Calculations on defect chalcopyrite CdAl2S4 (I-4) (ion: Mn2+) with a hybrid's calculation of manganese's light (HSE06 ΔSCF on r2SCAN+U's structure, scaled to measurement) yield an energy of Mn²⁺'s emission of 2.10 eV.
With MACE-MPA-0 (machine-learned potential), we obtain for BeZnSeTe (R3m) (+1% uniaxial strain along [0001]) an energy relative to the unstrained cell of 0.813 meV/atom and a uniaxial stress, positive in tension of 1.114 GPa.
With GGA-PBEsol, we obtain for HAlO2 (Pmn21, No. 31) a computed band gap of 6.0 eV.
With DFT-LDA, we obtain for Sr2O(CO3) (Amm2, No. 38) a computed band gap of 2.2 eV.